Simulation summary

PBEsol run on wurtzite silicon carbide finished: arithmetic mean of the Voigt and Reuss shear moduli = 184.7 GPa, polycrystalline Young's modulus (Hill) = 434.2 GPa, C11 = 504.3 GPa, C12 = 111.0 GPa, C13 = 57.41 GPa; vs experimental value: SiC (phase not stated): shear modulus = 168 GPa (298 K), Young's modulus = 410 GPa (ceramic, 293 K)
PBE run on zinc-blende indium arsenide finished: arithmetic mean of the Voigt and Reuss shear moduli = 25.23 GPa, polycrystalline Young's modulus (Hill) = 64.49 GPa, C11 = 70.60 GPa, C12 = 37.31 GPa, C44 = 33.35 GPa, νH = 0.278; vs experimental value: shear modulus = 28 GPa, Young's modulus = 76 GPa (polycrystal), C11 = 83.4 GPa (293 K), C12 = 45.3 GPa (single crystal, 300 K), C44 = 39.6 GPa (cubic ZnS structure), Poisson's ratio = 0.28 (polycrystal)
PET-OMAD-S (machine-learned potential) run on rhombohedral LiYS₂ [R-3m] finished: arithmetic mean of the Voigt and Reuss shear moduli = 31.16 GPa, polycrystalline Young's modulus (Hill) = 77.70 GPa, C11 = 115.1 GPa, C12 = 32.06 GPa, C13 = 25.06 GPa, C33 = 76.23 GPa
PET-OMat-S (machine-learned potential) run on monoclinic IrPtNi₂GeSi₃ [Pm], 1/1 superlattice finished: arithmetic mean of the Voigt and Reuss shear moduli = 76.87 GPa, polycrystalline Young's modulus (Hill) = 200.6 GPa, maximum phonon frequency at Γ (simulation cell) = 400.7 cm⁻¹
PET-OMAD-S (machine-learned potential) run on tetragonal ordered Hf₀.₅Ti₀.₅H₂ [P4/mmm] (remark: doubtful: it relaxed to a cell whose proportions differ from the given one's by over 8%) finished: arithmetic mean of the Voigt and Reuss shear moduli = 17.60 GPa, polycrystalline Young's modulus (Hill) = 50.71 GPa, maximum phonon frequency at Γ (simulation cell) = 1505 cm⁻¹, mixing energy relative to TiH₂ and HfH₂ in the I4/mmm structure = 3.761 meV per atom, νH = 0.441, longitudinal wave velocity of the polycrystalline aggregate = 4.505 km/s
PBEsol run on trigonal LiCaGaAs₂ [P3m1] (remark: doubtful) finished: arithmetic mean of the Voigt and Reuss shear moduli = 31.77 GPa, polycrystalline Young's modulus (Hill) = 78.99 GPa, C11 = 93.50 GPa, C12 = 36.08 GPa, C13 = 26.94 GPa, C33 = 95.04 GPa
PET-OMAD-S (machine-learned potential) run on ZrTi3Ni4Sn4 [P-43m] finished: arithmetic mean of the Voigt and Reuss shear moduli = 69.19 GPa, polycrystalline Young's modulus (Hill) = 175.9 GPa, maximum phonon frequency at Γ (simulation cell) = 264.8 cm⁻¹, mixing energy relative to TiNiSn and ZrNiSn in the F-43m structure = 12.67 meV per atom, νH = 0.271, longitudinal wave velocity of the polycrystalline aggregate = 5.403 km/s; vs experimental value: Ti0.75Zr0.25NiSn (alloy, half-Heusler, F-43m): shear modulus = 70.2 GPa (isotropic polycrystal, printed as c44, RUS), Young's modulus = 178.2 GPa (polycrystal, RUS), Poisson's ratio = 0.268 (polycrystal, hot-pressed)
PET-OMAD-S (machine-learned potential) run on Zn2TeSe [P-4m2] finished: arithmetic mean of the Voigt and Reuss shear moduli = 25.43 GPa, polycrystalline Young's modulus (Hill) = 66.08 GPa, maximum phonon frequency at Γ (simulation cell) = 197.2 cm⁻¹, mixing energy relative to ZnSe and ZnTe in the F-43m structure = 22.27 meV per atom, νH = 0.299, longitudinal wave velocity of the polycrystalline aggregate = 3.993 km/s